NiTe2 [P63/mmc] by r²SCAN+rVV10 -> volume 23.8 Å³/atom; vs experiment: NiTe2 (P-3m1): volume = 22.94 Å³/atom (diffraction)
NiPtF6 [R-3], neutral nickel-site vacancy, Ni-rich by r²SCAN+U -> change of net moment -4 μB
URhP2 [P4/nmm] by PET-OMat-S (machine-learned potential) -> formation energy -0.83 eV/atom
Sc2MgNb [Cmmm] by r2SCAN meta-GGA -> resistivity times mean free path along worst axis 16.7 ×10⁻¹⁶ Ω m²
K3Sc2AlSb3H3 [R3] by HISS+SOC -> volume 28.5 Å³/atom
MgZnAl [P-62m] by r2SCAN meta-GGA -> formation energy -0.07 eV/atom
TbSb2O4Cl [P4/mmm] by r2SCAN meta-GGA -> electron density of states mass 0.29 m_e, effective density of conduction states at 300 K 4e+18 per cm³, distance to the next conduction band 2.06 eV, hole mass 0.85 m_e, hole density of states mass 1.5 m_e, effective density of valence states at 300 K 4.7e+19 per cm³
Mg4ZnCd3In4 [P-43m] by r2SCAN meta-GGA -> formation energy -0.06 eV/atom
FeB-type TiSi [Pnma] by optB86b-vdW -> formation energy -0.77 eV/atom; vs experiment: formation enthalpy = -159 kJ/mol
In6P5As(100) [C2], 18.8 Å film by HISS -> surface electron affinity 3.94 eV
Hf4InAl [C2/m] by r2SCAN meta-GGA -> unscreened plasma energy of free electrons 3.37 eV, least unscreened plasma energy over polarisations 2.35 eV, lowest plasmon 15.95 eV, sunlight absorbed by an opaque piece 44 %, daylight through a 10 nm film 24 %, width of hyperbolic range 0.00 eV
ScHf3Fe4 [R-3m] by r2SCAN meta-GGA (remark: metallic, and in good metals electrons carry most of the heat) -> bulk over shear modulus 1.75, longitudinal sound speed 5.22 km/s, transverse sound speed 2.98 km/s, mean sound speed 3.31 km/s, Debye temperature 399 K, minimum lattice thermal conductivity 1.0 W/(m K)
Be3ReO2(OH)N2 [Pm] by r²SCAN+rVV10 -> formation energy -1.90 eV/atom
AgTa(PO4)2 [C2/m] by r2SCAN meta-GGA -> strongest infrared line 914 cm-1, strongest infrared line's intensity 4157 km/mol, total infrared intensity 14131 km/mol, highest polar longitudinal frequency 1281 cm-1
BaSi2B2O8 [Pnma] by r2SCAN meta-GGA -> bulk over shear modulus 1.28, longitudinal sound speed 6.43 km/s, transverse sound speed 3.98 km/s, mean sound speed 4.39 km/s, Debye temperature 576 K, minimum lattice thermal conductivity 1.6 W/(m K)
Ti6GaSn [Pm-3] by r2SCAN meta-GGA -> interband ε2 (0.5 eV) 48, interband ε2 (0.75 eV) 39, interband ε2 (1 eV) 34, interband ε2 (1.25 eV) 28, interband ε2 (1.5 eV) 29, interband ε2 (2 eV) 25
La2Fe17 [R-3m], -2% biaxial strain in the (0001) plane by DFT (PBEsol) -> net magnetic moment 1.60 μB/atom
CdInAlSe3Te [P1], +2.4% uniaxial strain along [100] by DFT (PBEsol) -> lowest optical phonon at the zone centre (negative if imaginary) 53.66 cm⁻¹
SrEu2SbBr3 [P4/mmm] by HSE06 hybrid DFT -> computed least direct gap 1.18 eV
C24H20AlCl4P [I-4] by r²SCAN+rVV10 -> energy above hull 134 meV/atom, cohesive energy 5.07 eV/atom, density 1.49 g/cm³
Ba8Rh2H [C2/m], (100) surface by r²SCAN+rVV10 -> surface energy 0.32 J/m2
Sc2CF2 [R-3m] by GLLB-SC (remark: doubtful) -> hole mass (harmonic mean over directions) 1.228 m_e
VMn2GeC [Cmcm] by r2SCAN meta-GGA -> largest atomic moment 2.60 μB, magnetisation 0.98 T, size of the spin polarisation at Fermi level 33 %, lead of parallel spins over the best other order 5.5 meV per magnetic atom
H as an interstitial at the interface of SiO2 on Si(110), graded model, 0.8×10¹⁴ per cm² by r2SCAN meta-GGA (remark: another sort of site lies lower; an idealized interface; this method failed its lab check) -> segregation energy (from the interior of Si) -0.70 eV, potential step from the dopant (rise of SiO2's bands against Si's) -0.08 eV